First-principles data

Calculations on ordered Hf0.5Ti0.5Te2 (P2/m) (at p = 6 GPa) with r2SCAN+D3(BJ) (remark: without LO-TO splitting) yield a highest zone-center phonon of 279 cm-1.
With DFT-PBEsol, we obtain for Ca2Ag8ZnHg (P-6m2) (remark: without LO-TO splitting) a highest zone-center phonon of 234 cm-1.
With DFT-HSE06, we obtain for TaNi2Al5 (I4/mmm) (remark: without LO-TO splitting) a highest zone-center phonon of 369 cm-1.
With DFT-r2SCAN, we obtain for BaCu2(PO4)2 (P-1) (remark: without LO-TO splitting) a highest zone-center phonon of 1160 cm-1.
Calculations on Bi2Se3 (P-3m1) with rev-vdW-DF2 (remark: without LO-TO splitting) yield a highest zone-center phonon of 177 cm-1. Experimentally, Bi2Se3 (R-3m) has a highest zone-centre phonon of 174.5 cm⁻¹ (single crystal, Raman scattering).
With DFT-r2SCAN, we obtain for AgCuIn (I4mm) (remark: without LO-TO splitting) a highest zone-center phonon of 152 cm-1.
With DFT-PBEsol, we obtain for La3FeAu (C2/m) (remark: without LO-TO splitting) a highest zone-center phonon of 261 cm-1.
Calculations on low-temperature phase MnBi (P63/mmc) with DFT-r2SCAN (remark: without LO-TO splitting) yield a highest zone-center phonon of 205 cm-1.
Calculations on Sr3TiRuO7 (I4mm) with DFT-r2SCAN (remark: has imaginary modes; without LO-TO splitting) yield a highest zone-center phonon of 681 cm-1.
With DFT-r2SCAN, we obtain for cubic BP (sheared by +1.5% between the [001] and [110] axes) (remark: without LO-TO splitting) a highest zone-center phonon of 829 cm-1. In the lab, unstrained BP (zinc blende, F-43m) shows a highest zone-centre phonon of 794 cm⁻¹ (300 K, Raman scattering).
Calculations on Cu2CdSiSeTe3 (Cm) (-2% uniaxial strain along [100]) with HISS (remark: without LO-TO splitting) yield a highest zone-center phonon of 406 cm-1.
Calculations on SrYF5 (C2/c) with DFT-r2SCAN (remark: without LO-TO splitting) yield a highest zone-center phonon of 466 cm-1.
With DFT-HSE06, we obtain for Na2Ag2TiS4 (C222) (remark: without LO-TO splitting) a highest zone-center phonon of 422 cm-1.
With DFT-HSE06, we obtain for WMoSn (I4/mmm) (at 4.5 GPa) (remark: without LO-TO splitting) a highest zone-center phonon of 272 cm-1.
Calculations on TaNb2 (Cmcm) with PET-MAD-S 1.6 (machine-learned potential) (remark: without LO-TO splitting) yield a highest zone-center phonon of 177 cm-1.
With DFT-r2SCAN, we obtain for HgPdP2O7 (C2/c) (remark: without LO-TO splitting) a highest zone-center phonon of 1179 cm-1.
Calculations on PbLaNaSeTe2 (Cmcm) with PET-OMAD-S (machine-learned potential) (remark: without LO-TO splitting) yield a highest zone-center phonon of 240 cm-1.
With vdW-DF-C09, we obtain for La2SnBr2 (P-3m1) (remark: without LO-TO splitting) a highest zone-center phonon of 155 cm-1.
Calculations on Si3C (Imm2) with GFN1-xTB (tight binding) (remark: without LO-TO splitting) yield a highest zone-center phonon of 557 cm-1.
With DFT-PBEsol, we obtain for TaRhCo (P63/mmc) (remark: without LO-TO splitting) a highest zone-center phonon of 264 cm-1.
Calculations on C4HAs5 (P21/c) with rVV10 (remark: without LO-TO splitting) yield a highest zone-center phonon of 3006 cm-1.
With DFT-r2SCAN, we obtain for SrAl4S7 (C2/c) (+1% uniaxial strain along [010]) (remark: without LO-TO splitting) a highest zone-center phonon of 525 cm-1.
With DFT-r2SCAN, we obtain for Pd3Zn (I4/mmm) (remark: without LO-TO splitting) a highest zone-center phonon of 217 cm-1.
With r2SCAN+rVV10, we obtain for BaLaInS4 (P21/m) (remark: has imaginary modes; without LO-TO splitting) a highest zone-center phonon of 365 cm-1.
Calculations on Sn2SbTe2Se (Pm) with rVV10 (remark: without LO-TO splitting) yield a highest zone-center phonon of 182 cm-1.
With DFT-PBEsol, we obtain for alpha-CsReO4 (remark: without LO-TO splitting) a highest zone-center phonon of 979 cm-1.
Calculations on PbBi2Nb2O9 (Cmc21) with DFT-r2SCAN (remark: without LO-TO splitting) yield a highest zone-center phonon of 883 cm-1.
With MACE-MPA-0 (machine-learned potential), we obtain for La2Pd2Ge (Immm) (remark: without LO-TO splitting) a highest zone-center phonon of 146 cm-1.
With DFT (LDA), we obtain for ordered Mg0.5Cd0.5O (R3m) (at p = 8 GPa) (remark: without LO-TO splitting) a highest zone-center phonon of 633 cm-1.
With DFT-PBEsol, we obtain for Ti5Ag (Cmmm) (remark: without LO-TO splitting) a highest zone-center phonon of 261 cm-1.
With DFT-r2SCAN, we obtain for KO2 (C2/c) (remark: has imaginary modes; without LO-TO splitting) a highest zone-center phonon of 1202 cm-1. Measurements on KO2 (I4/mmm) find a highest zone-centre phonon of 1145 cm⁻¹ (powder, 295 K, Raman).
With DFT-r2SCAN, we obtain for La2Si2O7 (P21/c) (remark: without LO-TO splitting) a highest zone-center phonon of 1062 cm-1.